Simulation summary

[r2SCAN+U] Fe5O12Rh3 (P1): ΔE_f = -1.40 eV per atom
[r2SCAN+rVV10] InSe (Pnnm): ΔE_f = -0.64 eV per atom; vs experiment: InSe (rhombohedral, R3m): formation enthalpy = -118 kJ/mol (298 K)
[r2SCAN] BaN6 (P21/m): ΔE_f = -0.23 eV per atom; vs experiment: formation enthalpy = -22.26 kJ/mol (thermochemical measurement)
[PBEsol] Au3Cs2Sb2Tl (P-3m1): ΔE_f = -0.25 eV per atom
[r2SCAN] BaBr3ClPb (Pmn21): ΔE_f = -1.91 eV per atom
[r2SCAN+rVV10] As3RhSi3 (Cm): ΔE_f = -0.34 eV per atom
[r2SCAN] Th3Si3BH2 (P-62m): ΔE_f = -0.57 eV per atom
[r2SCAN] Ca2HfSe4 (Fd-3m): ΔE_f = -1.83 eV per atom
[PET-OMat-S (machine-learned potential)] ordered Sn0.25Si0.75 (P-4m2): ΔE_f = 0.13 eV per atom
[r2SCAN] La2Ni6Zn11 (R32): ΔE_f = -0.29 eV per atom
[rev-vdW-DF2] F2OTi (P4mm): ΔE_f = -3.32 eV per atom
[r2SCAN+U] Mn3O4 (Cmmm): ΔE_f = -1.94 eV per atom; vs experiment: Mn3O4 (I41/amd): formation enthalpy = -1387 kJ/mol, or -2.054 eV/atom (298 K)
[r2SCAN] InRhY2 (Fm-3m): ΔE_f = -0.64 eV per atom
[r2SCAN+rVV10] Sb5Th3U (P63/mcm): ΔE_f = -0.92 eV per atom
[r2SCAN] Cl6LiP (R-3): ΔE_f = -0.94 eV per atom
[PBE] NWZr (P3m1): ΔE_f = -0.78 eV per atom